Reported measurements

[experimental] Li2H2SO5 (P21, 20 atoms per cell, diffraction): unit cell volume = 206.6 Å³, or 10.33 Å³ per atom
[experimental] C8H9NO3 (P-1, Z = 2, 150 K, diffraction): unit cell volume = 383.3 Å³, or 9.13 Å³ per atom
[experimental] KNp2Se6 (Immm, Z = 2, single crystal, 296 K, single-crystal XRD): unit cell volume = 480.9 Å³, or 26.72 Å³ per atom
[experimental] SmCu2Sn2 (CaBe2Ge2 type, P4/nmm, Z = 2): unit cell volume = 195.5 Å³, or 19.55 Å³ per atom